Calculated properties

crystal; space group; case; experimental value; method; remark; result
B1 C1 Pd1 Y1; P4/nmm, tetragonal; -; -; r²SCAN; -; "bare intraband plasma frequency ħω_p 3.97 eV; first (lowest) plasmon energy 13.57 eV; solar-weighted absorptance of an optically thick sample 55 %; luminous transmittance T_lum for a 10 nm thin film 30 %; width of the hyperbolic region 0.00 eV; average interband ε₂ between 800 and 2500 nm 9.8"
In2 P4 Sn1 Zn1; I-4, tetragonal; -; -; the study of doping limits (r2SCAN+rVV10, against HSE06's band edges); -; "p-type doping limit above the VBM 0.33 eV; n-type pinning energy below the CBM 0.226 eV"
CdSb-type zinc monoarsenide; -; tin dopant on an arsenic site (Sn_As), in the growth that favours it most; -; r2SCAN with HSE06 band edges; -; midgap formation energy 1.10 eV
Ba2 Rh2 Zn1; R-3m, rhombohedral; -1.6% biaxial strain in the (0001) plane; -; r²SCAN; -; lowest zone-center optical phonon frequency (negative if imaginary) 27.76 1/cm
C₂₀H₂₀Cl₄I₂N₄; P-1, triclinic; -; -; r2SCAN+rVV10; -; "elastic tensor component C45 2.2 GPa; elastic tensor component C46 2.1 GPa; elastic tensor component C56 -2.3 GPa"
Be1 Cd4 Te5; I-4, tetragonal; (132) face, terminated by Te over Cd₄BeTe₃; -; r2SCAN+rVV10; -; "mean E_surf 0.40 J m⁻²; average of the principal surface stresses (mean of both faces, tension positive) 0.3 N/m"
Ag2 In6 Sr1; P4/mmm, tetragonal; -; -; r²SCAN; -; "CIELAB lightness L* 92; redness (a*) 0.00; colour coordinate b* 1; chroma in the CIE L*a*b* colour space 1"
Al3 C3 Nb2 Zr4; C2/c, monoclinic; -; -; r²SCAN; -; "mean Bader basin volume V_Bader of Zr 14.2 Å³; mean Bader basin volume V_Bader of Nb 15.2 Å³; mean Bader basin volume V_Bader of Al 22.8 Å³; mean Bader basin volume V_Bader of C 13.2 Å³"
F10 Li1 Pu4; P-1, triclinic; -; -; r²SCAN; -; total magnetic moment per atom 1.53 μ_B/atom
Cu4 Mn1 S7 Si2; C2, monoclinic; -; -; r2SCAN and PBEsol+U; -; static relative permittivity 10.1
Na4CdU3N8; R-3m; N vacancy, site 18h at 0.15 0.85 0.1, in equilibrium with the phases into which the crystal would decompose; -; r2SCAN with HSE06 band edges; -; "energy of formation for net charge +3 with the electron chemical potential at the VBM -0.97 eV; energy of formation for net charge +2 with the electron chemical potential at the VBM -0.59 eV; energy of formation for net charge +1 with the electron chemical potential at the VBM 0.44 eV; energy of formation for net charge 0 with the electron chemical potential at the VBM 1.72 eV"
F10 Fr1 Lu3; P3m1, trigonal; -; -; r²SCAN; -; "electric field gradient V_zz at Fr -7.12 ×10²¹ V/m²; EFG asymmetry parameter η at the Fr site 0.00; electric field gradient V_zz at Lu -2.25 ×10²¹ V/m²; EFG asymmetry parameter η at the Lu site 0.57; absolute value of eQV_zz/h at the lutetium nucleus 189 MHz; highest pure quadrupole resonance frequency of lutetium 39.2 MHz"
Zr6AuGa; Pm-3; -; -; r²SCAN; -; "zirconium 4d occupation number per atom 3.1; zirconium 4d band centre (filled states only, Fermi level at zero) -1.27 eV; gold 5d occupation number per atom 9.4; gold 5d band centre (filled states only, Fermi level at zero) -5.06 eV; gallium 4s occupation number per atom 1.2; gallium 4s band centre (filled states only, Fermi level at zero) -6.61 eV"
Ta2MoMn; Fm-3m; -; -; r²SCAN; -; volume per atom 15.5 Å3/atom
defect chalcopyrite ZnGa2S4; I-4; Li on Zn's site, in the growth that favours it most; -; r2SCAN with HSE06 band edges; further charges may be stable; "energy of formation for net charge +3 with the electron chemical potential at the VBM 1.88 eV; energy of formation for net charge +1 with the electron chemical potential at the VBM 2.04 eV; energy of formation for net charge 0 with the electron chemical potential at the VBM 1.23 eV; energy of formation for net charge -1 with the electron chemical potential at the VBM 1.88 eV"
La6 Rh3 Te1; P2₁/m, monoclinic; -; -; r²SCAN; -; "N_5d(E_F) of La in states/(eV·La atom) 0.77; N_4f(E_F) of La in states/(eV·La atom) 0.076; N_4d(E_F) of Rh in states/(eV·Rh atom) 0.11; N_5s(E_F) of Te in states/(eV·Te atom) 0.013; N_5p(E_F) of Te in states/(eV·Te atom) 0.071"
non-crystalline ZrHfOxNy (Zr:Hf = 73:27, O:N = 51:49); -; -; -; r2SCAN+rVV10; a learned potential made the glass; "mass density ρ_m 6.732 g/cm3; tensile modulus 145.068 GPa; mean number of nearest neighbours around a cation 5.948; mean nearest-neighbour bond distance 2.151 Å; ΔE_form -2.660 eV atom⁻¹"
MoSSe/Mo₀.₂₅W₀.₇₅Se₂ vdW heterojunction; -; -; -; r2SCAN+rVV10; -; "interfacial binding energy (E_b) 17.5 meV Å⁻²; d_int 3.53 Å; interface dipole barrier -0.00676 eV"
C26H36Al2Cl6N2; P-1; -; -; r2SCAN+rVV10; -; volume per atom 10.2 Å3/atom
Al1 Ba2 O6 V1; Fm-3m, cubic; -; -; r²SCAN; doubtful; harmonic mean of the directional hole effective masses 1.274 mₑ
Rh4 Sn3 Y2; Cmce, orthorhombic; -; -; r²SCAN; -; "plasma frequency 2.94 eV; rms band velocity at the Fermi level 3.32 ×10⁵ m/s; resistivity–mean free path product (ρλ) 20.1 ×10⁻¹⁶ Ω m²; ħω_p,min 2.42 eV; max. plasma freq. 3.57 eV; product of bulk resistivity and mean free path (ρ_0λ) along the optimal axis 14.3 ×10⁻¹⁶ Ω m²"
germania; P2₁, monoclinic; -; GeO2 (phase not stated): density 4.228 g/cm³ (given as specific gravity); GGA-PBEsol; -; "mass per unit volume 3.549 g/cm3; lattice parameter a 5.034 Å; lattice parameter b 8.624 Å; lattice parameter c 5.164 Å; conventional unit cell angle β 119.1 degrees"
GeAs2Te4; R-3m; holes; -; r2SCAN+SOC; The undoped crystal's own electrons and holes change the coefficient by 10 μV/K or more up to 10¹⁸ per cm³ at 300 K, up to 10¹⁹ at 600 K and up to 10²⁰ at 900 K, and the second set's often at heavier doping and lower temperature too. Those values, of which some even have their sign reversed, hang on the gap, and on giving electrons and holes the same relaxation time. r2SCAN usually makes a gap too narrow. HSE06 gives these bands a gap of 0.31 eV; "S at carrier concentration 1e+20 cm⁻³ and T = 600 K 190 μV/K; S at carrier concentration 1e+21 cm⁻³ and T = 600 K 72 μV/K"
Ba4MgAu; P21/m; -; -; r²SCAN; -; "E_hull 58 meV per atom; crystal binding energy relative to isolated atoms 2.47 eV atom⁻¹; mass per unit volume 4.62 g/cm3; formation enthalpy with spin-orbit coupling -0.258 eV atom⁻¹"
Ba1 Pd1 Se2; Cmcm, orthorhombic; -; -; r2SCAN+rVV10; -; B_0 42 GPa
Eu1 Ga2 O7 Sb2; R32, rhombohedral; -; -; r²SCAN; -; J_s 0.41 T
2H-tungsten diselenide; -; +0.75% biaxial strain in the (0001) plane; unstrained WSe2 (P63/mmc): volume 20.26 Å³/atom (diffraction); r2SCAN+D3(BJ); -; volume per atom 20.8 Å3/atom
Fe2Ni3Rh3; Pmmm; -; -; r²SCAN; -; "plasma frequency 5.14 eV; rms band velocity at the Fermi level 4.40 ×10⁵ m/s; resistivity–mean free path product (ρλ) 9.54 ×10⁻¹⁶ Ω m²; ħω_p,min 4.77 eV; max. plasma freq. 5.45 eV; product of bulk resistivity and mean free path (ρ_0λ) along the optimal axis 8.30 ×10⁻¹⁶ Ω m²"
alpha-pentalithium aluminate; -; -; -; r²SCAN; -; "self-trapping energy for holes 0.85 eV; hole polaron level above the VBM 2.21 eV"
Ac1 Cl6 K1 Pb1; P4₂nm, tetragonal; -; -; r2SCAN+rVV10; -; "calculated E_g^dir 4.98 eV; calculated E_gap with SO coupling 4.04 eV"
Ba2ZrSTe2Se; Immm; -; -; MS2; doubtful: it includes the strain energy of another functional's geometry; formation enthalpy -1.80 eV atom⁻¹
α-samarium metaborate; -; -; -; r²SCAN; -; "Sm rms displacement from equilibrium along a, ⟨u_a²⟩^(1/2), at 298 K 0.068 Å; rms displacement of Sm along the b axis at 298 K 0.066 Å; rms displacement of Sm along c at 298 K 0.070 Å; B rms displacement from equilibrium along a, ⟨u_a²⟩^(1/2), at 298 K 0.072 Å; rms displacement of B along the b axis at 298 K 0.068 Å; rms displacement of B along c at 298 K 0.079 Å"